Simulation summary

| Formula | Space group | System | Theory | Remark | Result | measured |
|---|---|---|---|---|---|---|
| IrInSe | Pmn2_1 | - | PBE | - | total magnetic moment per atom 0.00 Bohr magnetons per atom | - |
| TlSe-type InTlTe2 | - | - | PET-OMAD-S (machine-learned potential) | without LO-TO splitting | ω_max(Γ) 182 cm^-1 | - |
| Nb2RhAg3S6 | R-3m | - | r2SCAN | - | calculated direct gap E_g^dir 0.85 eV | - |
| MnUSbN | P4/nmm | - | r²SCAN+rVV10 | - | D_calc 9.30 g/cc; decomposition energy ΔE_d (compound minus competing phases) 20 meV per atom; atomisation energy per atom 5.25 eV atom⁻¹; density of states at the Fermi energy 0.40 per eV per atom | - |
| Ta2FeO6 | Immm | - | PBE | - | total magnetic moment per atom 0.00 Bohr magnetons per atom | - |
| Ti2CAl MAX phase | P6_3/mmc | - | r2SCAN | - | cell volume per atom 13.9 Å³/atom | - |
| LiI | P6_3mc | +1.5% shear strain between [11-20] and [0001] | HSE06@PBE | - | calculated E_g 5.29 eV | LiI (P63mc): optical gap 6.12 eV (film, exciton spectrum) |
| ZnCaGeO4 | I-4 | - | r2SCAN | - | calculated direct gap E_g^dir 3.65 eV | - |
| CsFe2Se3 | Cmcm | - | r2SCAN | - | cell volume per atom 29.0 Å³/atom | - |
| Ge4SnSeTe4 | P4mm | - | LDA | doubtful: it includes the strain energy of another functional's geometry | ΔE_f 0.11 eV atom⁻¹ | - |
| Na5LiS3 | Imm2 | - | PBEsol | - | ΔE_f -1.09 eV atom⁻¹ | - |
| periclase (MgO) | - | +0.8% uniaxial strain along [001] | LAK | - | cell volume per atom 9.3 Å³/atom | unstrained MgO (Fm-3m): volume 9.33 Å³/atom (298 K, diffraction) |
| Co2AsO4Cl | P2_1/m | - | r²SCAN+U | - | current spin polarization along the optimal direction 0.0 %; max. AM spin splitting 0.00 eV; mean altermagnetic band splitting 0.000 eV; E(lowest non-altermagnetic order) − E(lowest altermagnetic order) -12.5 meV per magnetic atom | - |
| K2CuCl3 | Pnma | - | r²SCAN+rVV10 | - | total magnetic moment per atom 0.00 Bohr magnetons per atom | - |
| CrCaF7 | Imma | - | r²SCAN+U | - | D_calc 2.51 g/cc; decomposition energy ΔE_d (compound minus competing phases) 40 meV per atom | - |
| Ba2ReTcO6 | Fm-3m | transition: Curie | r²SCAN linear response | - | Curie-Weiss temperature from linear response -1085 K; magnon bandwidth from linear-response theory 334 meV | - |
| wurtzite MgTe | P63mc | (11-20) surface, 6.8 Å film | LDA | - | surface EA 3.49 eV | - |
| Hg3Tl2SeS3 | Cc | - | DD-RSH-CAM with spin-orbit coupling | - | offset of the lowest direct gap above the band gap calculated with DD-RSH-CAM 0.05 eV | - |
| CuAu-type BiNa | - | at 1.5 GPa | PBEsol | - | density of states N(E) averaged over approximately E_F ± 0.2 eV 0.343 states/eV per atom; Fermi-surface average of v_F 11.07 10⁵ m/s | - |
| AgMnAs | P6_3mc | - | r2SCAN | - | total magnetic moment per atom 0.00 Bohr magnetons per atom | - |
| BiVO4 | Pbcn | - | r²SCAN+rVV10 | - | total magnetic moment per atom 0.00 Bohr magnetons per atom | - |
| gamma-LiBO2 | - | +1.5% biaxial strain in the (001) plane, other dimensions held | PW91 | - | calculated E_g 7.34 eV | unstrained LiBO2 (P21/c): optical gap 7.56 eV (vacuum-UV transmission cutoff) |
| NiAlSi | F-43m | - | r2SCAN | - | D_calc 4.59 g/cc; atomisation energy per atom 4.83 eV atom⁻¹; density of states at the Fermi energy 0.33 per eV per atom | - |
| ScKO2 | R-3m | - | r²SCAN+rVV10 | - | D_calc 3.57 g/cc; atomisation energy per atom 5.80 eV atom⁻¹ | density 3.46 g/cm³ (α-NaFeO2 type, powder) |